Simulation summary

Task: estimate the r2SCAN+rVV10 result for Y3O (R-3c).
Answer: highest magnetic moment on any atom 0.15 μ_B, μ_0M_s 0.00 T and modulus of the electron spin polarization P(E_F) 0.00 %

Task: estimate the r2SCAN+U result for ZnPtCrO3 (P3m1) (remark: the magnetic order is undecided).
Answer: highest magnetic moment on any atom 2.47 μ_B, μ_0M_s 0.51 T, modulus of the electron spin polarization P(E_F) 4 % and ferromagnetic stabilization energy relative to the lowest competing magnetic order 0.0 meV per magnetic atom

Q: What does r²SCAN give for Fe6AlGe (P4/mmm)?
A: The highest magnetic moment on any atom is 2.65 μ_B, the μ_0M_s is 1.77 T, the modulus of the electron spin polarization P(E_F) is 26 % and the ferromagnetic stabilization energy relative to the lowest competing magnetic order is 115 meV per magnetic atom.

Q: What does r2SCAN+U give for Li4Mn8Fe3AlO16 (Pm)?
A: The highest magnetic moment on any atom is 4.00 μ_B, the μ_0M_s is 0.75 T and the ferromagnetic stabilization energy relative to the lowest competing magnetic order is -170 meV per magnetic atom.

Task: estimate the r2SCAN+U result for MnPoO3 (Ibca).
Answer: highest magnetic moment on any atom 4.27 μ_B, μ_0M_s 0.00 T and ferromagnetic stabilization energy relative to the lowest competing magnetic order -12 meV per magnetic atom

Task: estimate the r²SCAN result for BaFe2O4 (I41/a).
Answer: highest magnetic moment on any atom 2.47 μ_B, μ_0M_s 0.00 T and ferromagnetic stabilization energy relative to the lowest competing magnetic order -53 meV per magnetic atom
In the lab, BaFe2O4 (gamma, stuffed tridymite, orthorhombic Cmc2_1, Cmc21) shows an ordered moment of 3.74 μB (for Fe, 300 K, neutron powder diffraction).

Task: estimate the r²SCAN result for Y5Si4 (Cmce) (remark: the magnetic order is undecided).
Answer: highest magnetic moment on any atom 0.09 μ_B, μ_0M_s 0.03 T and modulus of the electron spin polarization P(E_F) 45 %

Task: estimate the r2SCAN+rVV10 result for LaCuO3 (R-3c).
Answer: highest magnetic moment on any atom 0.71 μ_B, μ_0M_s 0.00 T and ferromagnetic stabilization energy relative to the lowest competing magnetic order -88 meV per magnetic atom

Q: What does r²SCAN give for Cs3Na2Ti8O18 (Pm) (remark: the magnetic order is undecided)?
A: The highest magnetic moment on any atom is 0.16 μ_B, the μ_0M_s is 0.03 T, the modulus of the electron spin polarization P(E_F) is 92 % and the ferromagnetic stabilization energy relative to the lowest competing magnetic order is 0.0 meV per magnetic atom.

Task: estimate the r²SCAN result for Ca3CrS5 (P63/mcm).
Answer: highest magnetic moment on any atom 2.65 μ_B, μ_0M_s 0.00 T, modulus of the electron spin polarization P(E_F) 0.00 % and ferromagnetic stabilization energy relative to the lowest competing magnetic order -81 meV per magnetic atom

Task: estimate the r²SCAN result for Cs2NbF6 (P-3m1) (remark: the magnetic order is undecided).
Answer: highest magnetic moment on any atom 0.49 μ_B, μ_0M_s 0.00 T and ferromagnetic stabilization energy relative to the lowest competing magnetic order -1 meV per magnetic atom

Task: estimate the r²SCAN result for V2Cu (Immm).
Answer: highest magnetic moment on any atom 1.11 μ_B, μ_0M_s 0.00 T and modulus of the electron spin polarization P(E_F) 0.00 %

Task: estimate the r2SCAN+U result for La2Cu2O5 (Pnma).
Answer: highest magnetic moment on any atom 0.63 μ_B, μ_0M_s 0.00 T and ferromagnetic stabilization energy relative to the lowest competing magnetic order -31 meV per magnetic atom

Task: estimate the r2SCAN+U result for KNiO2 (C2/m) (remark: the magnetic order is undecided).
Answer: highest magnetic moment on any atom 0.83 μ_B, μ_0M_s 0.17 T and ferromagnetic stabilization energy relative to the lowest competing magnetic order 0.0 meV per magnetic atom

Q: What does HSE give for Mn3O4 (I41/amd)?
A: The highest magnetic moment on any atom is 4.05 μ_B, the μ_0M_s is 0.00 T and the ferromagnetic stabilization energy relative to the lowest competing magnetic order is -63 meV per magnetic atom.
In the lab, it shows an ordered moment of 3.17 μB (hausmannite, for Mn, 29 K, octahedral B' site) and a saturation magnetisation of 0.274 T (body-centred tetragonal, 0 K).

Task: estimate the r2SCAN+rVV10 result for CrPS3 (C2/m).
Answer: highest magnetic moment on any atom 2.70 μ_B, μ_0M_s 0.37 T and ferromagnetic stabilization energy relative to the lowest competing magnetic order 3 meV per magnetic atom

Task: estimate the r²SCAN result for Lu15TaW7TcO48 (P1) (remark: the magnetic order is undecided).
Answer: highest magnetic moment on any atom 1.65 μ_B

Q: What does r²SCAN give for MnCo2Ir (P4/mmm)?
A: The highest magnetic moment on any atom is 3.67 μ_B, the modulus of the electron spin polarization P(E_F) is 52 % and the ferromagnetic stabilization energy relative to the lowest competing magnetic order is 138 meV per magnetic atom.

Q: What does r²SCAN give for Mn6FeCo5 (Immm)?
A: The highest magnetic moment on any atom is 3.18 μ_B, the μ_0M_s is 1.89 T and the modulus of the electron spin polarization P(E_F) is 88 %.

Task: estimate the r2SCAN+rVV10 result for Fe2Ni2PdAs4 (P4/mmm) (remark: the magnetic order is undecided).
Answer: highest magnetic moment on any atom 2.69 μ_B, μ_0M_s 0.45 T, modulus of the electron spin polarization P(E_F) 12 % and ferromagnetic stabilization energy relative to the lowest competing magnetic order 4 meV per magnetic atom

Task: estimate the r²SCAN result for Cu15O12(AsO4)2 (P-1).
Answer: highest magnetic moment on any atom 0.65 μ_B

Q: What does r²SCAN give for La3AlCrS7 (P63)?
A: The highest magnetic moment on any atom is 3.36 μ_B, the μ_0M_s is 0.00 T and the ferromagnetic stabilization energy relative to the lowest competing magnetic order is -10 meV per magnetic atom.

Q: What does r²SCAN give for Co4Pd5 (I4/mmm)?
A: The highest magnetic moment on any atom is 2.19 μ_B, the μ_0M_s is 0.93 T, the modulus of the electron spin polarization P(E_F) is 63 % and the ferromagnetic stabilization energy relative to the lowest competing magnetic order is 100 meV per magnetic atom.

Task: estimate the r2SCAN+rVV10 result for Sn11AsS24 (R-3) (remark: the magnetic order is undecided).
Answer: highest magnetic moment on any atom 0.13 μ_B and μ_0M_s 0.01 T

Task: estimate the r²SCAN result for BaN2 (P42/mnm).
Answer: highest magnetic moment on any atom 0.24 μ_B, μ_0M_s 0.00 T and ferromagnetic stabilization energy relative to the lowest competing magnetic order -35.5 meV per magnetic atom

Q: What does r²SCAN give for Sc4CoNi2 (I4/mmm)?
A: The highest magnetic moment on any atom is 1.35 μ_B, the μ_0M_s is 0.16 T, the modulus of the electron spin polarization P(E_F) is 32 % and the ferromagnetic stabilization energy relative to the lowest competing magnetic order is 17 meV per magnetic atom.

Task: estimate the r2SCAN+U result for Sr9Ni7O21 (R-3c) (remark: the magnetic order is undecided).
Answer: highest magnetic moment on any atom 1.68 μ_B, μ_0M_s 0.00 T and ferromagnetic stabilization energy relative to the lowest competing magnetic order 0.0 meV per magnetic atom

Q: What does GGA-PBEsol give for Fe8Al2Si (C2/m)?
A: The highest magnetic moment on any atom is 2.07 μ_B, the μ_0M_s is 0.00 T, the modulus of the electron spin polarization P(E_F) is 0.00 % and the ferromagnetic stabilization energy relative to the lowest competing magnetic order is -23 meV per magnetic atom.

Task: estimate the r²SCAN result for Fe4Ni5Zn (P4/m).
Answer: highest magnetic moment on any atom 2.97 μ_B, μ_0M_s 1.51 T, modulus of the electron spin polarization P(E_F) 46 % and ferromagnetic stabilization energy relative to the lowest competing magnetic order 83 meV per magnetic atom

Task: estimate the r2SCAN+U result for Cu3Mo2O8(OH)2 (P-1) (remark: the magnetic order is undecided).
Answer: highest magnetic moment on any atom 0.75 μ_B, μ_0M_s 0.17 T and ferromagnetic stabilization energy relative to the lowest competing magnetic order 0.0 meV per magnetic atom

Task: estimate the r²SCAN result for BaCo2NbN3 (Pm).
Answer: highest magnetic moment on any atom 1.79 μ_B, μ_0M_s 0.00 T, modulus of the electron spin polarization P(E_F) 0.00 % and ferromagnetic stabilization energy relative to the lowest competing magnetic order -48 meV per magnetic atom

Task: estimate the r2SCAN+U result for CoGa2TiO6 (Pnnm).
Answer: highest magnetic moment on any atom 2.62 μ_B, μ_0M_s 0.00 T and ferromagnetic stabilization energy relative to the lowest competing magnetic order -1.2 meV per magnetic atom